hexagonal LaCuP (P6_3/mmc, no. 194) was studied in r2SCAN, where its energy above hull (E_hull) equals 86 meV per atom, its cohesive energy per atom equals 4.87 eV per atom, its Fermi-level density of states equals 0.75 per eV per atom, its unrenormalised electronic heat capacity coefficient equals 5.28 mJ/(mol K²) and its ρ equals 6.45 g/cm^3.
Within r2SCAN, tetragonal Ba2Ga7Si (P-4m2, no. 115) is found to have an energy above hull (E_hull) of 32 meV per atom, a cohesive energy per atom of 3.31 eV per atom, a Fermi-level density of states of 0.24 per eV per atom, an unrenormalised electronic heat capacity coefficient of 5.6 mJ/(mol K²) and a ρ of 5.92 g/cm^3.
Hf2CrMn3 (R-3m) (+2.4% biaxial strain in the (10-10) plane, other dimensions held) was studied in PBEsol+DMFT, where its γ equals 42.246 mJ/(mol K²).
monoclinic NaMnF4 (P2_1/c, no. 14) was studied in r2SCAN+U, where its C_V at 50 K equals 24.6 J/(mol K), its C_V at 100 K equals 63.6 J/(mol K), its C_V at 200 K equals 107.4 J/(mol K), its C_V at 298 K equals 126.0 J/(mol K), its C_V at 600 K equals 142.8 J/(mol K) and its C_V at 1000 K equals 147.0 J/(mol K).
tetragonal Rb2TlAg2Br7 (I4/mmm, no. 139) was studied in r2SCAN+rVV10, where its energy above hull (E_hull) equals 34 meV per atom, its cohesive energy per atom equals 2.74 eV per atom, its Fermi-level density of states equals 0.18 per eV per atom, its unrenormalised electronic heat capacity coefficient equals 5.0 mJ/(mol K²), its ρ equals 5.01 g/cm^3 and its formation energy E_f calculated with spin–orbit coupling (SOC) equals -0.994 eV per atom.
monoclinic K3ZnF6 (P2_1/c, no. 14) was studied in r2SCAN, where its energy above hull (E_hull) equals 10 meV per atom, its cohesive energy per atom equals 3.55 eV per atom, its Fermi-level density of states equals 0.69 per eV per atom, its unrenormalised electronic heat capacity coefficient equals 16.2 mJ/(mol K²) and its ρ equals 3.03 g/cm^3.
Experiment gives Ti3S4 (R-3m) a density of 3.82 g/cm³ (X-ray density, X-ray powder diffraction). Within r2SCAN, orthorhombic Ti3S4 (Cmmm, no. 65) is found to have an energy above hull (E_hull) of 75 meV per atom, a cohesive energy per atom of 5.28 eV per atom, a Fermi-level density of states of 0.58 per eV per atom, an unrenormalised electronic heat capacity coefficient of 9.66 mJ/(mol K²) and a ρ of 3.77 g/cm^3.
Within r2SCAN, cubic Ni3CoSe4 (P-43m, no. 215) is found to have an energy above hull (E_hull) of 49 meV per atom, a cohesive energy per atom of 3.89 eV per atom, a Fermi-level density of states of 0.63 per eV per atom, an unrenormalised electronic heat capacity coefficient of 11.92 mJ/(mol K²) and a ρ of 6.14 g/cm^3.
Within r2SCAN, La3YIn (Cmcm) is found to have an energy above hull (E_hull) of 60 meV per atom, a cohesive energy per atom of 3.92 eV per atom, a Fermi-level density of states of 1.37 per eV per atom, an unrenormalised electronic heat capacity coefficient of 16.20 mJ/(mol K²) and a ρ of 6.34 g/cm^3.
Measurements on InVO4 (Cmcm) find a bulk modulus of 69 GPa (powder, synchrotron X-ray diffraction in a diamond-anvil cell). orthorhombic InVO4 was studied in first-order quasi-harmonic phonons in HSE06 (with r2SCAN's k-mesh correction), where its average linear thermal expansion coefficient at 300 K (HSE06) equals 5.0 ×10⁻⁶ K⁻¹, its average linear CTE (300–1000 K, HSE06) equals 6.3 ×10⁻⁶ K⁻¹, its HSE06 Grüneisen parameter γ at 300 K equals 0.57, its HSE06-calculated thermal pressure slope α_V·K_T at 300 K equals 1.27 MPa/K, its Reuss bulk modulus B_R at 300 K (HSE06) equals 83.3 GPa and its HSE06 isobaric heat capacity at 300 K equals 109.8 J/(mol K).
a-Ni62Si13Zr25 was studied in r2SCAN (remark: a learned potential made the glass), where its vibrational contribution to the entropy at 300 K equals 3.74 k_B per atom and its zero-point energy (ZPE) equals 35.6 meV per atom.
Within PBEsol+DMFT, Sc2FeRuCo4C2 (I4/mmm) is found to have a γ of 41.87 mJ/(mol K²).
Within r2SCAN, orthorhombic Hf5Ge2Si2 (Cmce, no. 64) is found to have an energy above hull (E_hull) of 19 meV per atom, a cohesive energy per atom of 6.22 eV per atom, a Fermi-level density of states of 0.58 per eV per atom, an unrenormalised electronic heat capacity coefficient of 12.24 mJ/(mol K²), a ρ of 10.91 g/cm^3 and a formation energy E_f calculated with spin–orbit coupling (SOC) of -0.789 eV per atom.
Within r2SCAN, tetragonal CuAg2Au (I4/mmm, no. 139) is found to have an energy above hull (E_hull) of 27 meV per atom, a cohesive energy per atom of 3.29 eV per atom, a Fermi-level density of states of 0.27 per eV per atom, an unrenormalised electronic heat capacity coefficient of 2.52 mJ/(mol K²), a ρ of 12.44 g/cm^3 and a formation energy E_f calculated with spin–orbit coupling (SOC) of -0.029 eV per atom.
Within r2SCAN, orthorhombic Y2CoIrAl4 (Amm2, no. 38) is found to have an energy above hull (E_hull) of 53 meV per atom, a cohesive energy per atom of 5.01 eV per atom, a Fermi-level density of states of 0.66 per eV per atom, an unrenormalised electronic heat capacity coefficient of 12.40 mJ/(mol K²), a ρ of 6.06 g/cm^3 and a formation energy E_f calculated with spin–orbit coupling (SOC) of -0.704 eV per atom.
tetragonal Ba2AuIn3Sn4 (P-4m2, no. 115) was studied in r2SCAN, where its energy above hull (E_hull) equals 64 meV per atom, its cohesive energy per atom equals 3.24 eV per atom, its Fermi-level density of states equals 0.32 per eV per atom, its unrenormalised electronic heat capacity coefficient equals 7.5 mJ/(mol K²), its ρ equals 7.10 g/cm^3 and its formation energy E_f calculated with spin–orbit coupling (SOC) equals -0.473 eV per atom.